formula; symmetry; case; theory; remark; highest optical phonon frequency at Γ [cm-1]; measured
ZnPd2Ni4W; No. 115; -; MACE-MPA-0 (machine-learned potential); without LO-TO splitting; 233; -
ZnNaRb2F6; No. 225; with the lattice vectors of K2NaZnF6; SevenNet-0 (machine-learned potential); without LO-TO splitting; 397; -
Co4GeSi; No. 123; -; hybrid DFT (HSE06); "doubtful; without LO-TO splitting"; 490; -
CdI2-type SiS2; P-3m1; -1% uniaxial strain along [11-20]; rVV10; without LO-TO splitting; 547; unstrained SiS2 (bulk chain structure of edge-sharing tetrahedra, Ibam): highest zone-centre phonon = 630 cm⁻¹ (Raman)
Ru; -; (0001)-plane biaxial strain: +0.8%; EAM (force field); without LO-TO splitting; 330; -
Ti2WNbC4; No. 160; -; DFT (PBEsol); without LO-TO splitting; 704; -
Zn2Au2LaBa; No. 164; -; hybrid DFT (HSE06); without LO-TO splitting; 149; -
NiPt2Nb; No. 139; -; hybrid DFT (HSE06); without LO-TO splitting; 207; -
VAg3SeS3; No. 160; -; r²SCAN+rVV10; without LO-TO splitting; 396; -
Si3CSn2; No. 44; (100)-plane biaxial strain: -0.75%; PET-OMAD-S (machine-learned potential); without LO-TO splitting; 543; -
W4Se5S3; No. 160; -; r²SCAN+rVV10; without LO-TO splitting; 410; -
ZrSi2-type HfSi2; -; under biaxial strain of +1.5% in the (010) plane, other dimensions fixed; DFT (PBEsol); without LO-TO splitting; 420; -
SnSi6C; No. 156; P = 15 GPa; DFT (PBEsol); without LO-TO splitting; 617; -
γ-CaSO4; No. 181; -; DFT (r2SCAN); without LO-TO splitting; 1172; CaSO4 (Cmcm): highest zone-centre phonon = 1160 cm⁻¹ (Raman)
SrTiGe2O7; C2; -; DFT (r2SCAN); without LO-TO splitting; 873; -
Cr2Ga3Y3O12; No. 230; -; r²SCAN+U; without LO-TO splitting; 748; -
AgCoSe2O8; No. 12; -; r²SCAN+U; without LO-TO splitting; 878; -
Ti2RhSi2; P4/mbm; -; DFT (PBEsol); without LO-TO splitting; 466; -
SnGe5N8; No. 216; -; PET-MAD-S 1.6 (machine-learned potential); without LO-TO splitting; 927; -
HfSeH2; No. 160; -; hybrid DFT (HSE06); without LO-TO splitting; 1418; -
hexagonal RbZnF3; P63/mmc; -; DFT (r2SCAN); without LO-TO splitting; 510; -
BiPb2YO6; No. 12; with the lattice vectors of YPb2SbO6; DFT (PBEsol); without LO-TO splitting; 704; -
L10 PdNi; No. 123; -; HISS; "doubtful: it relaxed to a cell whose proportions differ from the given one's by over 8%; without LO-TO splitting"; 225; -
WZnAl2; I-4m2; -; PET-MAD-S 1.6 (machine-learned potential); without LO-TO splitting; 359; -
Zn3Sr4F14; No. 189; -; DFT (r2SCAN); "has imaginary modes; without LO-TO splitting"; 491; -
CuBiAg2F8; No. 2; -; DFT (r2SCAN); "has imaginary modes; without LO-TO splitting"; 486; -
PdPt3Si2; No. 8; -; PET-OMat-S (machine-learned potential); "doubtful; without LO-TO splitting"; 344; -
Ga4P2AsSb; No. 156; uniaxial strain ∥ [1-100]: -2%; DFT (PBEsol); without LO-TO splitting; 362; -
In5Au; No. 123; -; hybrid DFT (HSE06); without LO-TO splitting; 108; -
FeRu3; C2/m; -; DFT (r2SCAN); "not the ground state; without LO-TO splitting"; 225; -
GaCdCsCl6; No. 149; -; DFT (r2SCAN); without LO-TO splitting; 278; -
rock salt InN; -; uniaxial strain ∥ [111]: +0.5%; DFT (r2SCAN); without LO-TO splitting; 280; InN (F-43m): highest zone-centre phonon = 457 cm⁻¹ (film, Raman scattering)